bismuth monotelluride in P6$_3$/mmc
functional: rSCAN
formation energy from the elements: 0.1 eV atom⁻¹
observed: BiTe (P-3m1): formation enthalpy -34 kJ/mol (298 K, EMF of concentration cells)

Al4 Ca1 Cu1 Pt1 Sr1 in C2, C2 site ordering
functional: r²SCAN+SOC
remark: doubtful: it includes the strain energy of another functional's geometry
relative energy E$_{rel}$ (reference: Amm2 ordering): 2.739 meV/atom